First-principles data

Formula & Symmetry & System & Method & Remark & Result & experiment \\
\hline
MgAs$_{2}$O$_{6}$ & P-31m, #162 & - & r²SCAN & - & electronic dielectric permittivity ε$_{el}$ (r2SCAN meta-GGA) 3.45 & - \\
Ca$_{3}$Cd$_{2}$O$_{5}$ & C2/m, #12 & - & r²SCAN & - & calculated bandgap 2.28 eV & - \\
TiTaN$_{2}$ & P6$_{3}$/mmc, #194 & (10-12) face & r²SCAN & - & surface energy γ 2.02 J m⁻² & - \\
Sc$_{4}$Nb$_{2}$Sn$_{3}$N$_{3}$ & C2/c, #15 & - & r²SCAN & - & ⟨V$_{Bader}$⟩(Sc) 10.3 Å3; ⟨V$_{Bader}$⟩(Nb) 15.8 Å3; ⟨V$_{Bader}$⟩(Sn) 28.1 Å3; ⟨V$_{Bader}$⟩(N) 13.0 Å3 & - \\
Sr$_{6}$ZnNb$_{2}$O$_{12}$ & C2/m, #12 & - & r2SCAN with spin–orbit coupling & - & r²SCAN bandgap including SOC 2.54 eV & - \\
SrCaPtZn & F-43m, #216 & - & r²SCAN & - & lowest zone-center optical phonon frequency (negative if imaginary) 59.48 1/cm; electron-phonon coupling strength λ 0.580; conduction-electron mean free path at room temperature 5.457 nm & - \\
V$_{3}$Mo & Immm, #71 & - & PBEsol & - & enthalpy of formation -0.08 eV/atom & - \\
Fe$_{3}$TeO$_{8}$ & P2, #3 & - & r2SCAN+U shifted to the HSE06 gap & - & calculated energy difference ΔE (absorption onset minus band gap) 0.10 eV; lowest photon energy with direct absorption coefficient α$_{dir}$ ≥ 10 μm⁻¹ 1.60 eV; coefficient of direct absorption for 589 nm light 22 per μm; maximum theoretical PV efficiency for a 0.5-micrometer-thick absorber (direct absorption only) 29.4 % & - \\
NaBaZnSb & F-43m & - & r²SCAN & - & Voigt–Reuss–Hill shear modulus 10.48 GPa; Young's modulus (Voigt–Reuss–Hill average) 27.73 GPa; C11 44.83 GPa; C12 16.75 GPa; C44 8.60 GPa & - \\
Cu2GeS3 & Imm2 & +4.5% biaxial strain in the (100) plane, other dimensions held & HLE17 & - & calculated bandgap 0.00 eV & unstrained Cu2GeS3 (Cc): band gap 1.59 eV (exciton photoluminescence) \\
C$_{30}$H$_{28}$N$_{2}$O$_{14}$Zn$_{3}$ & P-1, #2 & - & r2SCAN+rVV10 & - & modulus of rigidity (G) 9.9 GPa; modulus of elasticity in tension 26.2 GPa; transverse contraction ratio 0.32; ρ 1.82 g/cm³; K 17.6 GPa; elastic anisotropy index Aᵁ 4.3 & - \\
ZrRuIr$_{6}$ & P4/mmm, #123 & - & OFR2 & - & mean atomic volume 14.7 Å3/atom & - \\
Mn5SiC & Cmcm & - & r²SCAN & metallic, and in good metals electrons carry most of the heat & B/G ratio 1.37; speed of longitudinal sound waves 6.27 km s⁻¹; transverse acoustic velocity 3.82 km s⁻¹; average acoustic velocity 4.22 km s⁻¹; Debye temperature θ$_{D}$ 561 K; minimum phonon thermal conductivity 1.5 W/mK & - \\
Nb$_{5}$Si$_{3}$ & I4/mcm, #140 & - & r²SCAN & - & imaginary part of the dielectric constant due to interband transitions at 0.5 eV 77; imaginary part of the dielectric constant due to interband transitions at 0.75 eV 55; imaginary part of the dielectric constant due to interband transitions at 1 eV 45; imaginary part of the dielectric constant due to interband transitions at 1.25 eV 32; imaginary part of the dielectric constant due to interband transitions at 1.5 eV 30; imaginary part of the dielectric constant due to interband transitions at 2 eV 24 & - \\
Mo2RhNi & I4/mmm & - & PBEsol & doubtful: the average over energy may be far from the value at the Fermi level itself, and can even change the other way & DOS within ~0.2 eV of E$_{F}$ 0.956 states/eV per atom; mean Fermi velocity ⟨v$_{F}$⟩ 3.673 10⁵ m/s & - \\
CsKYInCl$_{6}$ & R3, #146 & - & r²SCAN & - & ρ 2.853 g/cm³; mean NN distance 2.823 Å; a 8.040 Å; unit-cell parameter c 18.35 Å; average distance from the Y site to its 6 nearest neighbors 2.643 Å & - \\
cubic Mg$_{2}$Ge & - & inner-shell 2p3/2 electrons of Mg atoms & HSE06 & - & core-level binding energy referenced to the VBM 50.16 eV & - \\
AgPdRhO$_{4}$ & Imma, #74 & - & r²SCAN & - & single-crystal elastic constant C11 221 GPa; single-crystal elastic constant C12 131 GPa; single-crystal elastic constant C13 147 GPa; single-crystal elastic constant C22 210 GPa; single-crystal elastic constant C23 152 GPa; single-crystal elastic constant C33 190 GPa & - \\
LiCuO$_{2}$ & I4$_{1}$/amd, #141 & - & HSE06 & - & calculated lowest direct bandgap 2.04 eV; ρ 5.12 g/cm³; decomposition energy (negative if stable) 100 meV atom⁻¹ & - \\
LaRhP & P2$_{1}$3, #198 & - & r²SCAN & - & mean atomic volume 20.9 Å3/atom & - \\
Y$_{8}$AuGe$_{3}$Te$_{4}$ & R-3m, #166 & - & r2SCAN+rVV10 & - & unscreened free-carrier plasma energy ħω_p 2.01 eV; lowest unscreened intraband plasma energy over electric-field directions 1.87 eV; energy of the lowest plasmon mode 14.91 eV; total solar absorptance of an opaque surface 62 %; T$_{lum}$ (film thickness 10 nm) 42 %; hyperbolic spectral bandwidth Δ(ħω) 0.00 eV & - \\
NiRu$_{4}$Ir & Amm2, #38 & - & r²SCAN & - & imaginary part of the dielectric constant due to interband transitions at 0.5 eV 185; imaginary part of the dielectric constant due to interband transitions at 0.75 eV 111; imaginary part of the dielectric constant due to interband transitions at 1 eV 83; imaginary part of the dielectric constant due to interband transitions at 1.25 eV 61; imaginary part of the dielectric constant due to interband transitions at 1.5 eV 54; imaginary part of the dielectric constant due to interband transitions at 2 eV 49 & - \\
KBaInMoO$_{6}$ & F-43m, #216 & - & r2SCAN, of the electrons alone, at long wavelengths & - & index of refraction 2.180; birefringence magnitude 0.000 & - \\
ZrTiCoPd & P4mm, #99 & - & EAM (force field) & doubtful: it relaxed to a cell whose proportions differ from the given one's by over 8% & Voigt–Reuss–Hill shear modulus 35.98 GPa; Young's modulus (Voigt–Reuss–Hill average) 99.68 GPa; C11 164.8 GPa; C12 126.8 GPa; C13 140.2 GPa; C33 158.4 GPa & - \\
TlAgUSe$_{3}$ & Cmcm, #63 & - & HSE06 & - & calculated lowest direct bandgap 1.85 eV & - \\
NaIrS$_{2}$ & P-3m1, #164 & - & r²SCAN & - & net magnetic moment μ 0.00 μB/atom & - \\
BaCu2SnS4 & P3121 & - & r²SCAN & - & ⟨V$_{Bader}$⟩(Ba) 26.2 Å3; ⟨V$_{Bader}$⟩(Cu) 14.9 Å3; ⟨V$_{Bader}$⟩(Sn) 18.9 Å3; ⟨V$_{Bader}$⟩(S) 27.4 Å3 & - \\
PdGeSeS$_{2}$ & C2/m, #12 & substitutional F impurity at the Se site (FSe) & r2SCAN+rVV10 with HSE06 band edges & - & (0/+1) thermodynamic transition level above the valence band edge 1.15 eV; (0/+1) thermodynamic transition level below the conduction band edge 0.89 eV; (-1/0) thermodynamic transition level above the valence band edge 1.51 eV; (-1/0) thermodynamic transition level below the conduction band edge 0.53 eV & - \\
YWN$_{3}$ & R3c, #161 & - & HSE06 & - & mean atomic volume 12.1 Å3/atom & - \\
MgInGa$_{4}$Se$_{8}$ & F-43m, #216 & - & MACE-MPA-0 (machine-learned potential) & without LO-TO splitting & highest-frequency Γ mode without LO–TO splitting 239 1/cm & - \\
AgTeO$_{4}$ & Pca2$_{1}$, #29 & - & r2SCAN shifted to the HSE06 gap & - & a-axis refractive index at 589 nm 4.67; index of refraction for b-polarized light (589 nm) 4.38; refractive index along the c axis at 589 nm 3.14 & - \\
CaNp$_{4}$O$_{12}$ & C2/m, #12 & - & r²SCAN & - & electron m* (∥ b) 1.8 m0; conduction-band effective mass along c 6.2 m0 & - \\